| formula | symmetry | case | method | remark | result | expt. |
|---|---|---|---|---|---|---|
| Pd6SiSn2 | P-62m, #189 | - | r2SCAN meta-GGA | - | D(EF) with spin-orbit interaction 0.20 per eV per atom | - |
| NiGaCrO4 | P4122 | - | r2SCAN+U | - | effective mass of conduction electrons within the a–b plane 0.99 m_0; me* along c 1.3 m_0 | - |
| F2Li2NiO | I4/mmm, #139 | (001) facet | r2SCAN+rVV10 | - | surface semilocal IP 4.10 eV; surface electron affinity χ from a semilocal functional 1.80 eV | - |
| BeCd3Se4 | P-43m, #215 | small hole polaron | r2SCAN+rVV10 | no self-trapped carrier was found | trapping energy E_trap 0.00 eV | - |
| matlockite-type BaBrF | - | - | r2SCAN+rVV10 | - | energy above the convex hull 0.0 meV per atom; cohesive energy per atom 5.01 eV atom⁻¹; crystallographic density Dx 5.25 g/cm3 | density = 4.96 g/cm³ (tetragonal) |
| AsCl6MgRb | P312, #149 | - | PET-OMAD-S (machine-learned potential) | - | C44 6.94 GPa; Poisson's ratio (Voigt–Reuss–Hill average) 0.308; aggregate compressional wave velocity VP 3.314 km/s; polycrystalline transverse sound velocity 1.745 km/s; θD from elastic constants 188.2 K | - |
| AsAuBa2 | Fm-3m, #225 | - | WC | - | calculated direct band gap 0.758 eV | - |
| Ga2OY4 | I4/mmm, #139 | (103) facet | r2SCAN meta-GGA | - | work function φ 2.6 eV | - |
| IrO6PtSr2 | C2/m, #12 | - | HSE06 hybrid DFT | - | clamped-ion dielectric permittivity ε(∞) 9.71; n 3.12; refractive index anisotropy (Δn) 1.126; reflectivity below the band gap 0.264; high-frequency polarizability α∞ 24.1 Å³ per formula unit | - |
| B2NP | R3m, #160 | +4.5% biaxial strain in the (10-10) plane, other dimensions held | r2SCAN meta-GGA | - | ΔE vs. the undeformed cell 59.62 meV per atom; mean in-plane stress (negative in compression) 21.97 GPa | - |
| AsOYZn | P4/nmm, #129 | at 300 K | r2SCAN meta-GGA | - | phonon frequency at which cumulative κ_lat reaches 50% of the total 66 cm-1; phonon frequency at which cumulative κ_lat reaches 90% of the total 402 cm-1 | - |
| Ir4LaSr | F-43m, #216 | - | r2SCAN meta-GGA | - | E_f -0.6 eV atom⁻¹ | - |
| SbTeU2 | P4/mmm, #123 | - | r2SCAN meta-GGA | - | E_f -0.9 eV atom⁻¹ | - |
| RbSe | Immm, #71 | - | GW (G0W0@PBEsol) | - | calculated band-gap energy 3.1 eV | - |
| InLa5Se8 | I-4, #82 | - | r2SCAN+rVV10 and r2SCAN | - | wavenumber ν̃ of the most intense IR line 124 cm-1; highest infrared intensity among the vibrational modes 1373 km/mol; total infrared absorption intensity 4681 km/mol; highest infrared-active longitudinal optical mode frequency 207 cm-1 | - |
| CeN6Np2Zr3 | C2/m, #12 | - | r2SCAN meta-GGA | - | magnetic moment per atom 0.0 μ_B/atom | - |
| Au2Ca2GaMg3 | Cm, #8 | - | r2SCAN meta-GGA | - | spectral width of the indefinite-permittivity range 0.00 eV; interband ε2 averaged over 800–2500 nm 40 | - |
| CaCoF7Sr | Pnma, #62 | - | r2SCAN+U | - | energy above the convex hull 5 meV per atom; crystallographic density Dx 3.73 g/cm3 | - |
| Cr4InNaS8 | F-43m, #216 | - | r2SCAN meta-GGA | - | magnetic moment per atom 0.9 μ_B/atom | - |
| C2H8N5O3P | P21/c, #14 | - | r2SCAN+rVV10 | - | energy separation ΔE to the next valence band 0.00 eV | - |
| rhombohedral B4C | - | - | r2SCAN meta-GGA | - | 1D u_rms(B) at 0 K 0.049 Å; 1D u_rms(C) at 0 K 0.048 Å | - |
| CaMoO6Se | P-1, #2 | - | r2SCAN meta-GGA | - | calculated minimum vertical gap between the valence and conduction bands 2.47 eV | - |
| Cl6K3V | P21/c, #14 | - | r2SCAN+U+rVV10 | - | vanadium site moment 1.75 μ_B | - |
| rock-salt CaS | Fm-3m, #225 | - | B3LYP | - | V/N 24 A^3/atom | volume = 23.03 Å³/atom (diffraction) |